Within r2SCAN meta-GGA, ZrMn$_{2}$ [R$\bar{3}$m, no. 166] is found to have a hull distance of 34 meV/atom, a cohesive energy (E$_{coh}$) of 4.19 eV per atom, a DOS(E$_{F}$) of 0.80 per eV per atom, a Sommerfeld constant without mass enhancement of 5.64 mJ/(mol K²) and a crystallographic density D$_{x}$ of 6.72 g/cm^3.
YInTe$_{2}$ [R$\bar{3}$m, no. 166] was studied in r2SCAN+rVV10, where its hull distance equals 19 meV/atom, its cohesive energy (E$_{coh}$) equals 4.14 eV per atom, its DOS(E$_{F}$) equals 0.016 per eV per atom, its Sommerfeld constant without mass enhancement equals 0.16 mJ/(mol K²), its crystallographic density D$_{x}$ equals 5.73 g/cm^3 and its ΔH$_{f}$ (incl. SOC) equals -1.133 eV per atom.
Within r2SCAN meta-GGA, NbNi2Ir [Pmmn] is found to have a hull distance of 28 meV/atom, a cohesive energy (E$_{coh}$) of 6.12 eV per atom, a DOS(E$_{F}$) of 0.40 per eV per atom, a Sommerfeld constant without mass enhancement of 3.80 mJ/(mol K²), a crystallographic density D$_{x}$ of 12.78 g/cm^3 and a ΔH$_{f}$ (incl. SOC) of -0.408 eV per atom.
UPu6O12 [R-3] was studied in r2SCAN+U, where its hull distance equals 0.0 meV/atom, its DOS(E$_{F}$) equals 0.64 per eV per atom, its Sommerfeld constant without mass enhancement equals 28.5 mJ/(mol K²), its crystallographic density D$_{x}$ equals 10.77 g/cm^3 and its N(E$_{F}$) including spin-orbit coupling equals 0.74 per eV per atom.
Within r2SCAN meta-GGA, Hf$_{2}$CoIr [P4/mmm, no. 123] is found to have a hull distance of 29 meV/atom, a cohesive energy (E$_{coh}$) of 6.86 eV per atom, a DOS(E$_{F}$) of 0.48 per eV per atom, a Sommerfeld constant without mass enhancement of 4.48 mJ/(mol K²), a crystallographic density D$_{x}$ of 15.11 g/cm^3 and a ΔH$_{f}$ (incl. SOC) of -0.719 eV per atom.
Within r2SCAN, harmonic, YIn(PO$_{4}$)$_{2}$ [I$\bar{4}$m2, no. 119] is found to have an upper bound over lower bound of the lowest forbidden phonon frequency range (DFT-r2SCAN, 1 if there is none) of 1.14, a zero-point energy (ZPE) calculated with r2SCAN of 88.9 meV/atom and a S$_{vib}$(298 K, r2SCAN) of 194 J/(mol K).
half-Heusler ScPtSb [F$\bar{4}$3m, no. 216] was studied in r2SCAN meta-GGA, where its mean coefficient of linear thermal expansion at T = 300 K equals 8.662 ppm/K, its heat-capacity-weighted average of the mode Grüneisen parameters at 300 K equals 1.766, its C$_{P}$(T = 300 K) equals 71.73 J/(mol K) and its third-law entropy at 298.15 K equals 103.62 J/(mol K).
Nb$_{2}$Pt$_{9}$Cu [P4/mmm, no. 123] was studied in r2SCAN meta-GGA, where its hull distance equals 11 meV/atom, its cohesive energy (E$_{coh}$) equals 6.21 eV per atom, its DOS(E$_{F}$) equals 0.43 per eV per atom, its Sommerfeld constant without mass enhancement equals 12.1 mJ/(mol K²), its crystallographic density D$_{x}$ equals 18.18 g/cm^3 and its ΔH$_{f}$ (incl. SOC) equals -0.529 eV per atom.
Ta2Co [I4/mcm] was studied in PBEsol+DMFT, where its Sommerfeld parameter γ equals 5.736 mJ/(mol K²).
Within r2SCAN+rVV10, BiIn$_{2}$S$_{4}$ [P4/nnc, no. 126] is found to have a heat capacity at 50 K and constant volume of 58.8 J/(mol K), a heat capacity at 100 K and constant volume of 104.3 J/(mol K), a heat capacity at 200 K and constant volume of 147.7 J/(mol K), a heat capacity at 298 K and constant volume of 161.0 J/(mol K), a heat capacity at 600 K and constant volume of 170.8 J/(mol K) and a heat capacity at 1000 K and constant volume of 173.6 J/(mol K).
Bi$_{2}$O$_{3}$ (bismuth(III) oxide) [Fd$\bar{3}$m, no. 227] was studied in r2SCAN+rVV10, harmonic, at constant volume, where its molar heat capacity at constant volume at 298 K (harmonic, r²SCAN) equals 104.5 J/(mol K). In experiments on Bi2O3 (P21/c), the heat capacity is 114 J/(mol K) (298.15 K, evaluated compilation).
MgAg$_{8}$Ga$_{2}$ [C2/m, no. 12] was studied in r2SCAN meta-GGA, where its hull distance equals 12 meV/atom, its cohesive energy (E$_{coh}$) equals 2.80 eV per atom, its DOS(E$_{F}$) equals 0.24 per eV per atom, its Sommerfeld constant without mass enhancement equals 6.4 mJ/(mol K²) and its crystallographic density D$_{x}$ equals 9.08 g/cm^3.
Within r2SCAN meta-GGA, La2Pd3Al4Sn [P-4m2] is found to have a hull distance of 87 meV/atom, a cohesive energy (E$_{coh}$) of 4.59 eV per atom, a DOS(E$_{F}$) of 0.59 per eV per atom, a Sommerfeld constant without mass enhancement of 13.8 mJ/(mol K²), a crystallographic density D$_{x}$ of 6.64 g/cm^3 and a ΔH$_{f}$ (incl. SOC) of -0.808 eV per atom.
Within r2SCAN meta-GGA, Y7Ru2Te2 [Imm2] is found to have a hull distance of 2 meV/atom, a cohesive energy (E$_{coh}$) of 4.96 eV per atom, a DOS(E$_{F}$) of 0.52 per eV per atom, a Sommerfeld constant without mass enhancement of 13.5 mJ/(mol K²), a crystallographic density D$_{x}$ of 6.04 g/cm^3 and a ΔH$_{f}$ (incl. SOC) of -0.779 eV per atom.
Within GGA-PBEsol, SnSiO4 [Cmmm] is found to have a lowest ω$_{opt}$(Γ) (< 0 if imaginary) of 135.0 cm^-1, a mean coefficient of linear thermal expansion at T = 300 K of 4.260 ppm/K, a heat-capacity-weighted average of the mode Grüneisen parameters at 300 K of 1.073, a C$_{P}$(T = 300 K) of 102.60 J/(mol K) and a third-law entropy at 298.15 K of 85.32 J/(mol K).
Co$_{2}$NiZnN [P4/mmm, no. 123] was studied in r2SCAN meta-GGA, where its hull distance equals 16 meV/atom, its cohesive energy (E$_{coh}$) equals 4.16 eV per atom, its DOS(E$_{F}$) equals 0.40 per eV per atom, its Sommerfeld constant without mass enhancement equals 4.70 mJ/(mol K²) and its crystallographic density D$_{x}$ equals 8.17 g/cm^3.
CoPO$_{4}$ (cobalt(III) phosphate) [Pna2$_{1}$, no. 33] was studied in r2SCAN+U, where its heat capacity at 50 K and constant volume equals 22.8 J/(mol K), its heat capacity at 100 K and constant volume equals 44.4 J/(mol K), its heat capacity at 200 K and constant volume equals 76.8 J/(mol K), its heat capacity at 298 K and constant volume equals 98.4 J/(mol K), its heat capacity at 600 K and constant volume equals 129.6 J/(mol K) and its heat capacity at 1000 K and constant volume equals 141.6 J/(mol K).
Within r2SCAN meta-GGA, BaPt$_{2}$GaSn [P4/nmm, no. 129] is found to have a hull distance of 55 meV/atom, a cohesive energy (E$_{coh}$) of 4.74 eV per atom, a DOS(E$_{F}$) of 0.65 per eV per atom, a Sommerfeld constant without mass enhancement of 7.60 mJ/(mol K²), a crystallographic density D$_{x}$ of 10.41 g/cm^3 and a ΔH$_{f}$ (incl. SOC) of -0.809 eV per atom.
Within r2SCAN meta-GGA, Heusler Pd$_{2}$HfSn is found to have a hull distance of 59 meV/atom, a cohesive energy (E$_{coh}$) of 5.16 eV per atom, a DOS(E$_{F}$) of 0.38 per eV per atom, a Sommerfeld constant without mass enhancement of 3.56 mJ/(mol K²), a crystallographic density D$_{x}$ of 12 g/cm^3 and a ΔH$_{f}$ (incl. SOC) of -0.700 eV per atom.
Within PET-MAD, by thermodynamic integration, Sc$_{3}$ReO [C2/m, no. 12] is found to have a melting temperature T$_{m}$ calculated with a foundation potential of 1296 K, a heat of fusion by a universal potential of 63.5 kJ/mol and a ΔV/V on melting (uMLIP) of 8.6 %.
Within r2SCAN+U, BaMn(PO$_{4}$)$_{2}$ [P$\bar{3}$, no. 147] is found to have a vibrational entropy S$_{vib}$ at T = 50 K of 14 J/(mol K), a vibrational entropy S$_{vib}$ at T = 100 K of 52 J/(mol K), a vibrational entropy S$_{vib}$ at T = 200 K of 131 J/(mol K), a vibrational entropy S$_{vib}$ at T = 298 K of 200 J/(mol K), a vibrational entropy S$_{vib}$ at T = 600 K of 362 J/(mol K) and a vibrational entropy S$_{vib}$ at T = 1000 K of 502 J/(mol K).
Mg$_{23}$Ga$_{6}$ [Fm$\bar{3}$m, no. 225] was studied in r2SCAN meta-GGA, where its hull distance equals 58 meV/atom, its cohesive energy (E$_{coh}$) equals 1.99 eV per atom, its DOS(E$_{F}$) equals 0.37 per eV per atom, its Sommerfeld constant without mass enhancement equals 25.5 mJ/(mol K²) and its crystallographic density D$_{x}$ equals 2.54 g/cm^3.
Within r2SCAN+rVV10, Cs2Sc2Sb2S [I4/mmm] is found to have a hull distance of 0.0 meV/atom, a cohesive energy (E$_{coh}$) of 3.92 eV per atom, a DOS(E$_{F}$) of 0.27 per eV per atom, a Sommerfeld constant without mass enhancement of 4.48 mJ/(mol K²), a crystallographic density D$_{x}$ of 4.48 g/cm^3 and a ΔH$_{f}$ (incl. SOC) of -1.261 eV per atom.
CaAg$_{4}$Ga$_{2}$ [P4$_{2}$/mnm, no. 136] was studied in r2SCAN meta-GGA, where its hull distance equals 49 meV/atom, its cohesive energy (E$_{coh}$) equals 2.96 eV per atom, its DOS(E$_{F}$) equals 0.36 per eV per atom, its Sommerfeld constant without mass enhancement equals 6.02 mJ/(mol K²) and its crystallographic density D$_{x}$ equals 7.49 g/cm^3.